Task: estimate the r2SCAN meta-GGA result for Hf2Mo3B4 (Pnma, No. 62).
Answer: Hf 5d PDOS at EF (states/eV/Hf atom) 0.23, Mo 4d PDOS at EF (states/eV/Mo atom) 0.40 and B 2p PDOS at EF (states/eV/B atom) 0.055

Q: What does r2SCAN meta-GGA give for BaRu(BO3)2 (R-3c, No. 167)?
A: The hole effective mass in the ab plane is 1.9 m0.

Q: What does r2SCAN meta-GGA give for L12 TiCo3 (remark: doubtful)?
A: The lattice constant a is 3.587 Å, the calculated density is 8.086 g/cc, the mean nearest-neighbor separation is 2.536 Å and the minimum interatomic distance is 2.536 Å.
Measurements on it find a = 3.612 Å (295 K).

Task: estimate the r2SCAN+U result for K2Fe(CO3)(PO4) (P21/m).
Answer: V/N 14.9 Å3/atom

Task: estimate the r2SCAN+rVV10 result for amorphous Ta59Y35Ti6 oxide (remark: a learned potential made the glass; this method failed its lab check; its conductivities tend to be low).
Answer: thermal conductivity at 100 K from Allen-Feldman theory 0.398 W m-1 K-1, thermal conductivity at 150 K from Allen-Feldman theory 0.541 W m-1 K-1, thermal conductivity at 200 K from Allen-Feldman theory 0.644 W m-1 K-1, thermal conductivity at 250 K from Allen-Feldman theory 0.719 W m-1 K-1, thermal conductivity at 400 K from Allen-Feldman theory 0.842 W m-1 K-1 and thermal conductivity at 500 K from Allen-Feldman theory 0.881 W m-1 K-1

Q: What does r2SCAN meta-GGA give for melilite-type strontium magnesium disilicate?
A: The unsigned quadrupole coupling constant (QCC) of Mg is 6.64 MHz, the frequency of the uppermost Mg NQR line is 1.99 MHz, the Vzz at the Si nucleus is 3.65 ×10²¹ V/m² and the asymmetry parameter η of the Si EFG tensor is 0.69.

Task: estimate the r2SCAN meta-GGA result for Ca2GaRuO6 (P21/c).
Answer: electron effective mass 2.30 m0

Task: estimate the r2SCAN with HSE06 band edges result for a native N interstitial in Hf2N2S (P-3m1, No. 164) (in the growth limit that most favours this defect).
Answer: energy of defect formation with the Fermi level at the gap centre 3.83 eV

Q: What does r2SCAN meta-GGA give for Hf6IrSn (R-3, No. 148)?
A: The density of states at the Fermi level with spin-orbit coupling is 0.55 per eV per atom.

Task: estimate the r2SCAN+rVV10 result for the (110) face of Tl5Te2Cl (I4/mcm, No. 140) (terminated by a half layer of Tl4Te2 over 2 Tl, from the bulk band edges).
Answer: surface electron affinity χ 4.04 eV

Task: estimate the r2SCAN+rVV10 result for Hg3Zn3Se4S2 (Fdd2).
Answer: formation energy -0.54 eV atom⁻¹

Q: What does r2SCAN+rVV10 give for TlHSe (Pm, No. 6)?
A: The bulk elastic modulus is 21 GPa.

Task: estimate the r2SCAN+rVV10 result for CsTlGeOS2 (C2/m).
Answer: Vzz at the Cs nucleus 6.66 ×10²¹ V/m², asymmetry parameter η of the Cs EFG tensor 0.28, unsigned quadrupole coupling constant (QCC) of Cs 0.552 MHz, frequency of the uppermost Cs NQR line 0.117 MHz, Vzz at the Tl nucleus -18.0 ×10²¹ V/m² and asymmetry parameter η of the Tl EFG tensor 0.09

Q: What does r2SCAN+rVV10 give for ZrTaS4 (C2/m, No. 12)?
A: The exfoliation energy per unit area is 21.2 meV Å⁻², the E_exfoliation is 75 meV/atom, the interlayer binding energy for an energetically more favourable stacking is 21.4 meV Å⁻², the density of states D(EF) of the free-standing layer is 0.35 per eV per atom and the monolayer WF is 5.31 eV.

Q: What does r2SCAN+U+rVV10 shifted to the HSE06 gap give for NiCo5O12 (P-1, No. 2)?
A: The refractive index extrapolated to infinite wavelength is 2.92, the high-frequency dielectric constant ε∞ is 8.50, the refractive index n (λ = 589 nm) is 3.34, the optical anisotropy Δn in the long-wavelength limit is 0.707, the birefringence value (Δn) at λ = 589 nm is 0.916 and the threshold energy for direct absorption of 1 per micrometer is 2.44 eV.

Task: estimate the r2SCAN meta-GGA result for GdAl23Si6O48 (Pm, No. 6).
Answer: bulk elastic modulus 202 GPa